r²SCAN+rVV10 run on InC2 in P-3 finished: atomic volume = 15.3 Å³ per atom
r²SCAN+rVV10 run on monoclinic MoMgO4 in C2/c, #15 finished: energy of exfoliation = 25.3 meV Å⁻², exfoliation energy per atom = 49 meV per atom, monolayer ionization energy = 8.45 eV, electron affinity EEA of the free-standing monolayer = 4.74 eV, layer thickness between outermost atomic planes = 4.40 Å
revPBE run on SiS2-type BeCl2 (remark: it relaxed far from the starting structure) finished: heat of formation = -1.43 eV atom⁻¹ [observed: formation enthalpy = -490.8 kJ/mol (orthorhombic, 298 K)]
r²SCAN run on cubic AlZnNiSc in F-43m, #216 finished: lightness in the CIE L*a*b* color space = 72, a* = 6, CIELAB b* (+ yellow, − blue) = 5, C*ab = 8
r²SCAN run on PtSn4-type Sn4Ir (remark: metallic, and in good metals electrons carry most of the heat) finished: Pugh ratio (K/G) = 2.03, vl = 3.80 km s⁻¹, transverse sound velocity = 2.07 km s⁻¹, vm = 2.31 km s⁻¹, Debye temperature = 241 K, minimum phonon thermal conductivity = 0.54 W/(m K) [observed: Sn4Ir (P3121): Debye temperature = 255 K (single crystal, calorimetric, low-temperature specific heat)]
r²SCAN+rVV10 run on orthorhombic Ni2Si(001) deposited on monoclinic Cu2SiS3(010) finished: minimum atom–atom distance between film and substrate = 2.15 Å, interfacial dipole energy = -0.44 eV
r²SCAN+rVV10 run on C7H8BBrO3 in P-1 finished: splitting of the top two valence bands = 0.10 eV
r²SCAN run on orthorhombic Au2AgCa3 in Cmmm, #65 (remark: metallic, and in good metals electrons carry most of the heat) finished: Pugh ratio (K/G) = 2.57, vl = 3.25 km s⁻¹, transverse sound velocity = 1.64 km s⁻¹, vm = 1.84 km s⁻¹, Debye temperature = 190 K, minimum phonon thermal conductivity = 0.44 W/(m K)